## C2Cs2O6Rb [C2/m]
r2SCAN results
TC: 9.2 K

## AuCrTe4 [P2/m]
r2SCAN+rVV10 results
single-crystal elastic constant C44: 28.1 GPa
single-crystal elastic constant C55: 28.6 GPa
single-crystal elastic constant C66: 29.6 GPa
single-crystal elastic constant C15: 4.5 GPa
single-crystal elastic constant C25: -17.5 GPa
single-crystal elastic constant C35: 2.1 GPa

## GaAsO4·H2O [C2/c]
r2SCAN results
As 4s electron count per atom (filled states): 0.5
occupied As 4s band center relative to the valence band maximum: -8.51 eV
As 4p electron count per atom (filled states): 1.2
occupied As 4p band center relative to the valence band maximum: -4.56 eV
O 2p electron count per atom (filled states): 4.9
occupied O 2p band center relative to the valence band maximum: -2.77 eV

## C11H16N2O3 [P-1]
r2SCAN+rVV10 shifted to the HSE06 gap results
lowest photon energy with direct absorption coefficient α_dir ≥ 1 μm⁻¹: 5.18 eV
calculated onset–gap separation (E_onset − E_gap): 0.33 eV
lowest photon energy with direct absorption coefficient α_dir ≥ 10 μm⁻¹: 5.77 eV
α at 589 nm (direct transitions only): 0.00 per μm
ideal solar conversion efficiency of a 0.5 micron thick PV cell without phonon-assisted absorption: 0.0 %

## HfMn3SiTi [P63mc], double counting: fixed, bands: pbesol, kelvin: 600
PBEsol+DMFT at 600 K with a fixed double counting results
magnetic-ion contribution to the states at the poorer edge of the DMFT gap (0 if there is no gap or a wide band sets it): 0.00 %

## AlIn3P2Sb2 [P3m1], (10-10) biaxial strain, ε = -1%
r2SCAN results
mean atomic volume: 28 A^3/atom

## Ga3SiY3 [Imm2]
r2SCAN results
single-crystal elastic constant C11: 176 GPa
single-crystal elastic constant C12: 46.2 GPa
single-crystal elastic constant C13: 35.3 GPa
single-crystal elastic constant C22: 121 GPa
single-crystal elastic constant C23: 43.8 GPa
single-crystal elastic constant C33: 182 GPa

## Ge2O7SrV [C2]
r2SCAN+U results
me* (⊥ ab): 5.1 m_0
electron effective mass along a: 15 m_0
effective electron mass in the b direction: 18 m_0

## AlBa5O11Pt2 [Pnma]
HSE06 results
calculated bandgap energy: 0.8 eV

## As4CdGe2Mg [I-4], evaluated at temperature T = 600 K
r2SCAN+rVV10 results
median free path ℓ of the phonons that carry heat: 92 nm
v_median of heat-carrying phonons: 2.2 km s⁻¹
median lifetime of the phonons responsible for heat conduction: 32 ps

## anatase titanium(IV) oxide [I41/amd]
r2SCAN+D3(BJ) results
mean atomic volume: 11 A^3/atom
expt.: volume = 11.36 Å³/atom (diffraction)

## Sr4Zn [I4/m]
r2SCAN results
K0: 15 GPa